tetragonal C₂SiTa₂V (I4mm) | PBEsol | frequency of the lowest Γ-point optical mode (negative values denote imaginary frequencies) 93.47 cm⁻¹ | ρab (phonon-limited, 300 K) 74.03 μΩ cm | ρph(300 K) along c 1086 μΩ cm | electron-phonon coupling strength λ 0.970 | electron mean free path at room temperature 3.190 nm
cubic CaIr₂La (Fm-3m) | SevenNet-0 (machine-learned potential) | frequency of the lowest Γ-point optical mode (negative values denote imaginary frequencies) 38.84 cm⁻¹
PdAuSb2 (P-3m1) | LDA+SOC | frequency of the lowest Γ-point optical mode (negative values denote imaginary frequencies) 63.82 cm⁻¹
orthorhombic Ca₂GaIrRuSi (Pmm2), [010], [100] shear strain component = +4.5% | PBEsol | frequency of the lowest Γ-point optical mode (negative values denote imaginary frequencies) 122.8 cm⁻¹
cubic Cd₂Pt (Fm-3m) | SOGGA | frequency of the lowest Γ-point optical mode (negative values denote imaginary frequencies) 129.8 cm⁻¹
hexagonal BaSi₂ (P6/mmm), uniaxial ε_[11-20] = +1%, ε⊥ = 0 | HSE06 | frequency of the lowest Γ-point optical mode (negative values denote imaginary frequencies) -112.3 cm⁻¹
trigonal GeSi₅Sn₂ (P3m1), (0001) plane strained biaxially by +1.6%, remaining dimensions unchanged | PET-OMat-S (machine-learned potential) | frequency of the lowest Γ-point optical mode (negative values denote imaginary frequencies) 44.35 cm⁻¹
cubic AgLiPtSb (F-43m), in the unit cell of PtPdAgSb | SevenNet-0 (machine-learned potential) | frequency of the lowest Γ-point optical mode (negative values denote imaginary frequencies) 91.73 cm⁻¹
hcp Cu, +3% equibiaxial strain in (0001) | GFN1-xTB (tight binding) | frequency of the lowest Γ-point optical mode (negative values denote imaginary frequencies) 74.70 cm⁻¹
Ag2AuSn2 (P3m1), at 3 GPa | PBEsol (remark: doubtful: the cells may differ in a second way, such as a distortion that only some of them made, so their differences needn't come from the stated change) | frequency of the lowest Γ-point optical mode (negative values denote imaginary frequencies) 40.91 cm⁻¹
AuInS2 (P-4m2) | PBEsol | frequency of the lowest Γ-point optical mode (negative values denote imaginary frequencies) -31.82 cm⁻¹
tetragonal Ru₃V₂Zn (P4/mmm) | PET-OMAD-S (machine-learned potential) | frequency of the lowest Γ-point optical mode (negative values denote imaginary frequencies) 115.2 cm⁻¹
LuZrTi4Co6 (I4/mmm) | PET-OMat-S (machine-learned potential) | frequency of the lowest Γ-point optical mode (negative values denote imaginary frequencies) 44.47 cm⁻¹
Sc3Ni2Zn (P4/mmm), -2.4% biaxial strain in the (100) plane | PET-OMat-S (machine-learned potential) | frequency of the lowest Γ-point optical mode (negative values denote imaginary frequencies) 88.02 cm⁻¹
monoclinic B₂Ba₂CdO₆ (C2/m), uniaxial ε_[010] = +3%, ε⊥ = 0 | r2SCAN | frequency of the lowest Γ-point optical mode (negative values denote imaginary frequencies) 73.33 cm⁻¹ | average ε∞ 3.345 | orientationally averaged refractive index in the long-wavelength limit 1.829
PbTiO3 (R3m) | PBEsol | frequency of the lowest Γ-point optical mode (negative values denote imaginary frequencies) 54.69 cm⁻¹ | average ε∞ 7.562 | orientationally averaged refractive index in the long-wavelength limit 2.750 | ne − no -0.162; vs lab value: PbTiO3 (P4mm): electronic permittivity = 7 (300 K), refractive index = 2.668 (ceramic, at 633 nm, 300 K, ellipsometry)
trigonal Cr₂F₆Sr (P-31m) | r2SCAN (remark: doubtful: the result may have an error that comes from the set-up or the analysis) | frequency of the lowest Γ-point optical mode (negative values denote imaginary frequencies) -1843 cm⁻¹
trigonal F₆LiTlZr (P312) | PBEsol | frequency of the lowest Γ-point optical mode (negative values denote imaginary frequencies) 48.14 cm⁻¹
In2TaNbO8 (P2) | r2SCAN | frequency of the lowest Γ-point optical mode (negative values denote imaginary frequencies) 114.5 cm⁻¹ | average ε∞ 4.664 | orientationally averaged refractive index in the long-wavelength limit 2.160
cubic Cu₄MgSc (F-43m), uniaxial [111] strain of +2% | SevenNet-l3i5 (machine-learned potential) | frequency of the lowest Γ-point optical mode (negative values denote imaginary frequencies) 88.57 cm⁻¹
orthorhombic AlCo₃Mn₂ (Cmmm) | HSE06 (remark: doubtful) | frequency of the lowest Γ-point optical mode (negative values denote imaginary frequencies) 59.11 cm⁻¹
rhombohedral S₃Se₃Sn₂V (R3), -1.2% equibiaxial strain in (0001) | rVV10 | frequency of the lowest Γ-point optical mode (negative values denote imaginary frequencies) 47.44 cm⁻¹
Rb2KTeH (P4/mmm) | PBEsol | frequency of the lowest Γ-point optical mode (negative values denote imaginary frequencies) 43.54 cm⁻¹ | average ε∞ 4.021 | orientationally averaged refractive index in the long-wavelength limit 2.005 | ne − no -0.012
tetragonal BaCu₂Mg₂ (I4/mmm), in the unit cell of CaMg₂Cu₂ | PBEsol | frequency of the lowest Γ-point optical mode (negative values denote imaginary frequencies) 114.3 cm⁻¹